compound, space group, system, theory, "speed of sound (longitudinal, polycrystalline) [km/s]", S-wave velocity of the polycrystalline material [km/s], elastic-constant Debye temperature TD [K], experiment
cubic trivanadium silicide, -, -, PET-OMAD-S (machine-learned potential), 7.109, 3.788, 542.6, "longitudinal speed of sound = 7.116 km/s (ultrasonic), transverse speed of sound = 3.819 km/s (ultrasonic), Debye temperature = 330 K"
AlSb, F-43m, -1.5% uniaxial strain along [001], DFT (PBEsol), 4.692, 2.617, 282.4, "unstrained AlSb (F-43m): longitudinal speed of sound = 4.91 km/s, transverse speed of sound = 2.84 km/s, Debye temperature = 292 K (referred to 0 K)"
Ti, Fm-3m, -, DFT (PBEsol), 5.854, 2.789, 366.2, "Ti (P63/mmc): longitudinal speed of sound = 6000 m/s (293 K), transverse speed of sound = 3.12 km/s (commercially pure), Debye temperature = 420 K (compiled low-temperature limit)"
cubic zinc telluride, -, -2.4% biaxial strain in the (001) plane, DFT (PBEsol), 3.899, 2.019, 223.5, "unstrained ZnTe (F-43m): longitudinal speed of sound = 3.8 km/s (298 K); unstrained ZnTe (zincblende, F-43m): Debye temperature = 223 K (from elastic constants, low-temperature limit)"
face-centered cubic palladium, -, -, DFT (PBEsol), 4.776, 2.075, 285.4, "longitudinal speed of sound = 4372 m/s, or 4.372 km/s (polycrystal, 293 K), transverse speed of sound = 1932 m/s (polycrystal, 293 K), Debye temperature = 275 K (fcc, 298 K, calorimetric)"
AlBN2, R3m, -1% biaxial strain in the (11-20) plane, DFT (PBEsol), 11.61, 6.483, 1070, -
antiperovskite PbSr3O, "Pm-3m, no. 221", -, DFT (PBEsol), 4.005, 2.492, 272.9, -
fluorite-type lutetium dihydride, -, -, PET-OMAD-S (machine-learned potential), 5.011, 3.205, 482.9, Debye temperature = 361 K
Heusler LuPd2In, Fm-3m, -, PET-OMAD-S (machine-learned potential), 3.693, 1.655, 211.5, -
wurtzite zinc oxide, "P6_3mc, no. 186", -0.75% biaxial strain in the (0001) plane, DFT (PBEsol), 5.936, 2.592, 383.8, "unstrained ZnO (P63mc): transverse speed of sound = 2.86 km/s (298 K), Debye temperature = 440 K (calorimetric, adiabatic calorimetry below 20 K); unstrained ZnO (hexagonal, point group 6mm, P63mc): longitudinal speed of sound = 6400 m/s (single crystal, extensional mode)"
Li2NaSb, "Fm-3m, no. 225", -, SevenNet-l3i5 (machine-learned potential), 3.573, 1.741, 214.4, -
NaCl-type barium oxide, -, at 3 GPa, PET-OMAD-S (machine-learned potential), 4.639, 2.519, 307.7, "BaO (rock salt, Fm-3m) at ambient pressure: longitudinal speed of sound = 4.523 km/s (298 K, adiabatic, Hill average of single-crystal constants, ultrasonic pulse), transverse speed of sound = 2.436 km/s (single crystal, 298 K, Hill average from single-crystal constants, ultrasonic pulse), Debye temperature = 296.4 K (280 K, from elastic constants, Hill average of single-crystal constants)"
LiI, Fm-3m, -, PET-OMAD-S (machine-learned potential), 3.102, 1.859, 207.7, "longitudinal speed of sound = 2.844 km/s (NaCl structure, polycrystal, derived from elastic constants and density, VRH average), transverse speed of sound = 1.608 km/s (isotropic speed), Debye temperature = 177 K (NaCl structure, 298 K, from elastic constants, from room-temperature elastic constants)"
GaB2N2P, "I-4m2, no. 119", +3.6% biaxial strain in the (001) plane, DFT (PBEsol), 9.297, 5.731, 873.7, -
B1 calcium selenide, -, at 4 GPa, PET-OMAD-S (machine-learned potential), 5.304, 3.005, 347.1, -
platinum, "Fm-3m, no. 225", -, SevenNet-0 (machine-learned potential), 3.907, 1.512, 203.7, "longitudinal speed of sound = 3.96 km/s (298 K), transverse speed of sound = 1730 m/s (293 K), Debye temperature = 225 K (average value)"
zinc-blende indium phosphide, -, -, DFT (PBE), 4.712, 2.620, 291.6, "longitudinal speed of sound = 5.13 km/s (zincblende, 300 K), transverse speed of sound = 3.1 km/s, Debye temperature = 321 K (zincblende, 300 K)"
ordered Cs0.25Rb0.75O, "C2, no. 5", -, DFT (PBEsol), 3.116, 1.491, 176.3, -
zinc-blende ZnSe, "F-43m, no. 216", -1% biaxial strain in the (001) plane, DFT (PBEsol), 4.435, 2.300, 273.1, "unstrained ZnSe (F-43m): longitudinal speed of sound = 4.37 km/s, transverse speed of sound = 2.46 km/s; unstrained ZnSe (cubic, F-43m): Debye temperature = 273 K (300 K)"
strontium hydride, "Fm-3m, no. 225", -, DFT (PBEsol), 4.855, 2.893, 376.9, -